DFT results

[AM05] W₂Ta₃C₅ [R3̄m], on the lattice of W2Zr3C5: density of states within about 0.2 eV of the Fermi level = 0.433 states/eV per atom
[r2SCAN+rVV10 with HSE06 band edges] V₂AlC(101̄0) [P6₃/mmc] on SrTiN₂(001) [P4/nmm] (remark: this method failed a lab check: a barrier's change between two metals on one substrate): electron barrier = 0.14 eV, hole barrier = 1.78 eV
[r2SCAN] β1-Ni₃Si(1 1 0) slab, no spin: surface energy = 2.55 J/m²
[r2SCAN+U] NiCoGeO₄ [P4₁22]: field gradient Vzz (Ni) = -0.44 ×10²¹ V/m², field gradient's asymmetry (Ni) = 0.29, quadrupole coupling size (Ni) = 1.73 MHz, highest NQR line (Ni) = 0.876 MHz, field gradient Vzz (Co) = -2.13 ×10²¹ V/m², field gradient's asymmetry (Co) = 0.58
[r2SCAN] U₂NiZnSn₂ [P6̄m2], +3% biaxial strain in the (0001) plane: density of states within about 0.2 eV of the Fermi level = 0.805 states/eV per atom, spin polarisation near the Fermi level = 41.40 %, largest spin moment on one atom = 2.938 μB, energy relative to the unstrained cell = 17.60 meV/atom, mean in-plane stress, positive in tension = 4.754 GPa
[PBEsol] Co₂Ge [Pnma]: density of states within about 0.4 eV of the Fermi level = 1.112 states/eV per atom, spin polarisation near the Fermi level = -15.32 %, largest spin moment on one atom = 0.524 μB
[r2SCAN] LaSc₃Si₃ [Cc] (remark: the magnetic order is undecided): net moment = 0.05 μB per atom
[B3PW91] CdGa4S7 [C2/c]: theoretical smallest direct gap = 2.406 eV
[SOGGA11] CaMgTi₄O₈ [Amm2]: density of states within about 0.4 eV of the Fermi level = 0.459 states/eV per atom, energy of mixing from CaTi2O4 and MgTi2O4 in the Cmcm structure = 12.04 meV/atom
[r2SCAN] wurtzite AlN, Li–Li complex (Li_Al–Li_Al) (remark: the host may rearrange around Li_Al–Li_Al(0); Li_Al–Li_Al can rearrange into a lower defect): binding energy (positive if they attract) (Li_Al(0) + Li_Al(0) → Li_Al–Li_Al(0)) = 0.27 eV
[r2SCAN] Au4In3Ge [Pmm2]: energy of formation = -0.15 eV per atom
[r2SCAN] ScSnO₂(011̄8) slab [R3̄m]: work function = 3.85 eV
[r2SCAN] La8RuRhPt2 [P2/m]: states at the Fermi level = 0.78 per eV per atom
[r2SCAN] Yb5Au3 [I4/mcm]: bulk modulus = 51 GPa
[r2SCAN] Dy₃CuSiSe₇ [P6₃]: mean electron mass = 0.74 electron masses
[r2SCAN+rVV10 with HSE06 band edges] MgCdSn2As4 [I-4], Cd vacancy, in the growth that favours it most (remark: further charges may be stable): formation energy with Fermi level at valence band top (charge 0) = 2.21 eV, formation energy with Fermi level at valence band top (charge -2) = 2.78 eV
[r2SCAN] KLi₂NbSi₄O₁₂ [C2]: volume = 11.8 Å³ per atom
[r2SCAN+rVV10] C₅H₉Cl₂N₃ [P2₁/c]: energy above hull = 229 meV/atom, cohesive energy = 4.28 eV/atom, density = 1.58 g/cm³
[r2SCAN's harmonic phonons, and in part a learned potential's expansion of a structure that it relaxed and DFT didn't] zincblende ZnSe: zero-point shift of the gap, with r2SCAN's phonons = -78 meV, shift of the gap at 300 K from the static crystal's, with r2SCAN's phonons = -173 meV, change of the gap with temperature near 300 K, with r2SCAN's phonons = -0.448 meV/K
[HSE06] zincblende SiC: theoretical smallest direct gap = 5.780 eV [measured: smallest direct gap 6.0 eV (cubic, 300 K)]
[r2SCAN+rVV10 with HSE06 band edges] double perovskite Cs₂NaErCl₆, antisite Er on the Na sublattice: emission width at 300 K (hole capture at charge +1) = 0.46 eV
[PBEsol] MnCu₂Ga [Fm3̄m]: bulk modulus = 143 GPa
[HSE06] alpha-Li₅AlO₄, substitutional C on the O site, site 8c at 0.01 0.51 0.75 (remark: further charges may be stable): transition level above valence band (-1/-2) = 5.67 eV, transition level below conduction band (-1/-2) = 0.96 eV
[r2SCAN+SOC] Zr₂InC MAX phase, electrons in the conduction band (remark: The undoped crystal's own electrons and holes change the coefficient by 10 μV/K or more up to 10²¹ per cm³ at 300 K, up to 10²¹ at 600 K and up to 10²¹ at 900 K, and the second set's often at heavier doping and lower temperature too. Those values, of which some even have their sign reversed, hang on the overlap, and on giving electrons and holes the same relaxation time. r2SCAN can close a real gap. HSE06 gives these bands no gap): Seebeck coefficient at 900 K (doping 1e+18 per cm³) = 12 μV/K, Seebeck coefficient at 900 K (doping 1e+19 per cm³) = 12 μV/K, Seebeck coefficient at 900 K (doping 1e+20 per cm³) = 12 μV/K, Seebeck coefficient at 900 K (doping 1e+21 per cm³) = 10 μV/K
[HSE06] KLaS₂ [P6₃/mmc]: theoretical band gap = 3.44 eV [measured: KLaS2 (R-3m): band gap 3.82 eV (doped, band edge in photoluminescence excitation)]
[r2SCAN] V₄AgCuC₂ [P6̄m2]: resistivity from phonons at 300 K (in the basal plane) = 46.40 μΩ cm, resistivity from phonons at 300 K (along c) = 33.66 μΩ cm, electron-phonon coupling constant λ = 0.604, electrons' mean free path at 300 K = 3.104 nm
[r2SCAN+rVV10] cuprite (Cu₂O): shear modulus = 6 GPa, Young's modulus = 18 GPa [measured: shear modulus 10.35 GPa (cuprite), Young's modulus 30.12 GPa]
[r2SCAN+rVV10] monolayer phosphorene on Td-MoTe2: unrelaxed work of separation = 0.298 J/m², spacing = 3.41 Å, work function of the contact = 4.75 eV, change of vacuum level on adding the sheet = 0.127 eV
[HSE06] BaMgS₂ [Pmmn]: theoretical least direct gap = 3.23 eV, theoretical band gap with spin-orbit coupling = 3.23 eV
[r2SCAN+rVV10] CsAu2 [Pmma], (010) surface: surface energy = 0.37 J/m²
[r2SCAN] Y₂AsSe [I4₁/amd]: wavelength (dip in reflectance) = 680 nm, reflectance (dip in reflectance) = 4 %
[r2SCAN] Y₂AgZn₄Al₃ [P4̄m2]: volume = 18.6 Å³ per atom